DFT-r2SCAN gives 2H-CuAlO2 a pressure derivative of the highest mode frequency of 4.7 cm-1/GPa, a Grüneisen parameter of the highest-frequency mode of 0.98, a minimum Grüneisen coefficient of vibrational modes with wavenumbers of at least 50 cm-1 of -1.6 and a volumetric elastic modulus of 181 GPa. In the lab, CuAlO2 (R-3m) shows a bulk modulus of 200 GPa (high-pressure X-ray diffraction).
r²SCAN+rVV10 gives Cd1 Se2 Zn1 (space group I-42d) a pressure derivative of the highest mode frequency of 7.2 cm-1/GPa, a Grüneisen parameter of the highest-frequency mode of 1.99, a minimum Grüneisen coefficient of vibrational modes with wavenumbers of at least 50 cm-1 of -0.7 and a volumetric elastic modulus of 61 GPa.
DFT-r2SCAN gives Zn2SiO4 (space group I-42d) a pressure derivative of the highest mode frequency of 6.0 cm-1/GPa, a Grüneisen parameter of the highest-frequency mode of 0.96, a minimum Grüneisen coefficient of vibrational modes with wavenumbers of at least 50 cm-1 of -2.5 and a volumetric elastic modulus of 150 GPa.
r²SCAN+rVV10 predicts that Cd2 Hg1 S1 Se2 (space group Cmc2_1) has a pressure derivative of the highest mode frequency of 7.8 cm-1/GPa, a Grüneisen parameter of the highest-frequency mode of 1.59, a minimum Grüneisen coefficient of vibrational modes with wavenumbers of at least 50 cm-1 of -1.4 and a volumetric elastic modulus of 56 GPa.